DFT results

crystal	symmetry	system	observed	theory	polycrystalline transverse sound velocity [km s⁻¹]	Debye temperature from elastic constants [K]
Mg2TeSe	Cm	-	-	PET-OMAD-S (machine-learned potential)	1.840	199.4
Sr₄H₄BrCl₃	No. 107	-	-	PET-OMAD-S (machine-learned potential)	2.502	308.3
ZrNbC₂	No. 123	-	-	PET-OMAD-S (machine-learned potential)	4.588	665.7
GeSi₃	No. 115	(110) in-plane biaxial strain of +3.6%	-	DFT (PBEsol)	4.250	502.4
InBPSb	R3m	+1.5% biaxial strain in the (0001) plane	-	DFT (PBEsol)	2.922	344.0
RuOsSi₂	No. 123	-	-	PET-OMAD-S (machine-learned potential)	3.252	466.1
ZrSc₅VTe₂	No. 38	-	-	PET-MAD-S 1.6 (machine-learned potential)	2.649	310.6
K₄H₃Cl	No. 221	-	-	PET-OMAD-S (machine-learned potential)	2.580	288.9
SrCa3S4	Pm-3m	-	-	PET-OMAD-S (machine-learned potential)	3.565	410.3
Ni₃OsAl₄	No. 229	-	-	PET-OMAD-S (machine-learned potential)	3.264	470.5
GeC	No. 166	(0001) in-plane biaxial strain of -1.2%	-	DFT (PBEsol)	4.831	693.5
cubic ZnSe	-	(111) in-plane biaxial strain of +1%	unstrained ZnSe (F-43m): transverse speed of sound = 2.46 km/s, Debye temperature = 273 K (from elastic constants, from measured elastic constants)	DFT (PBEsol)	2.326	273.5
Cu4Br3Cl	P-43m	-	-	PET-OMAD-S (machine-learned potential)	1.451	177.6
Cd₄TeS₃	No. 215	-	-	PET-OMAD-S (machine-learned potential)	1.745	195.3
ZrNb₃C₄	No. 221	-	-	PET-OMAD-S (machine-learned potential)	4.444	653.4
KNaI2	P4/mmm	-	-	DFT (PBEsol)	1.449	142.8
Ba2Mg4SbAs3	Cm	-	-	PET-OMAD-S (machine-learned potential)	2.617	284.7
Ga2Al2SbAs3	R3m	-	-	PET-MAD-S 1.6 (machine-learned potential)	2.839	323.5
CsRb₃H₄	No. 221	-	-	PBE+D4	1.759	190.2
Ga₂AlP₂As	No. 156	-	-	DFT (PBEsol)	3.442	412.6
Li8Se3S	Pm-3m	-	-	PET-OMat-S (machine-learned potential)	3.118	395.6